When hexagonal Ta2CuPS2 (P63mc) is calculated with r2SCAN, the mean atomic volume is 16 Å³ per atom.

When orthorhombic K2Li2Be3F10 (potassium lithium beryllium fluoride) (Fdd2) is calculated with r2SCAN+rVV10, the mean atomic volume is 13 Å³ per atom.

We ran PBEsol on ZnSiN2 (P3m1) and found that its mean atomic volume is 10 Å³ per atom.

We ran PBEsol on tetragonal Cs2HgO2 (cesium mercury oxide) (I4/mmm) and found that its mean atomic volume is 28 Å³ per atom. As measured, Cs2HgO2 (I4/mmm) has a volume of 27.46 Å³/atom (diffraction).

We ran r2SCAN on hexagonal VCrGaC (vanadium chromium gallium carbide) (P63mc) and found that its mean atomic volume is 12 Å³ per atom.

When monoclinic NbTi3O8 (niobium titanium oxide) (C2/m) (under biaxial strain of +2.4% in the (001) plane) is calculated with PET-OMat-S (machine-learned potential), the mean atomic volume is 11 Å³ per atom.

We ran r2SCAN on monoclinic RuSbAs (P21/c) and found that its mean atomic volume is 19 Å³ per atom.

We ran r2SCAN+rVV10 on CsHfIO6 (P4122) and found that its mean atomic volume is 16 Å³ per atom.

We ran GFN1-xTB (tight binding) on zinc-blende InP (F-43m) and found that its mean atomic volume is 27 Å³ per atom. When it is measured, the volume is 25.27 Å³/atom (diffraction).

We ran PBEsol on hexagonal ScAuGe (scandium gold germanide) (P63mc) (under biaxial strain of -1% in the (0001) plane) and found that its mean atomic volume is 18 Å³ per atom. As measured, unstrained ScAuGe (P63mc) has a volume of 18.34 Å³/atom (diffraction).

We ran PBEsol on rock-salt SrO (Fm-3m) (at 3 GPa) and found that its mean atomic volume is 16 Å³ per atom. Measurements on SrO (Fm-3m) at ambient pressure find a volume of 17.18 Å³/atom (diffraction).

When rutile iridium(IV) oxide is calculated with optB88-vdW, the mean atomic volume is 11 Å³ per atom. In the lab, IrO2 (P42/mnm) shows a volume of 10.68 Å³/atom (diffraction).

When triclinic Rb2Sb4O7 (P-1) is calculated with r2SCAN, the mean atomic volume is 20 Å³ per atom.

When B1 lanthanum monophosphide (pressure: 2 GPa) is calculated with PBE+rVV10L, the mean atomic volume is 27 Å³ per atom. Measurements on LaP (Fm-3m) at ambient pressure find a volume of 27.34 Å³/atom (diffraction).

When cubic KUO3 (potassium uranium oxide) (Pm-3m) is calculated with HSE06, the mean atomic volume is 16 Å³ per atom.

We ran PBEsol on rhombohedral InBPSb (R3m) and found that its mean atomic volume is 21 Å³ per atom.

When Nb3Ir (Pm-3n) is calculated with PET-OMAD-S (machine-learned potential), the mean atomic volume is 17 Å³ per atom. As measured, it has a volume of 16.89 Å³/atom (diffraction).

When monoclinic KBiO2 (potassium bismuth oxide) (C2/c) is calculated with HSE06, the mean atomic volume is 20 Å³ per atom. In experiments on it, the volume is 18.92 Å³/atom (diffraction).

When tetragonal LaNiN (lanthanum nickel nitride) (P42/mmc) is calculated with r2SCAN, the mean atomic volume is 16 Å³ per atom.

When BeCO3 (Cmc21) is calculated with r2SCAN, the mean atomic volume is 10 Å³ per atom.

We ran SCAN on elpasolite caesium silver antimony chloride and found that its mean atomic volume is 30 Å³ per atom. Experimentally, it has a volume of 30.32 Å³/atom (213 K, diffraction).

We ran r2SCAN on rhombohedral LaZrN2 (lanthanum zirconium nitride) (R-3m) and found that its mean atomic volume is 15 Å³ per atom.

We ran r2SCAN+U on monoclinic Ca4NiO5 (calcium nickel oxide) (P21/m) and found that its mean atomic volume is 13 Å³ per atom.

We ran PBEsol on trigonal In3NP2 (P3m1) and found that its mean atomic volume is 22 Å³ per atom.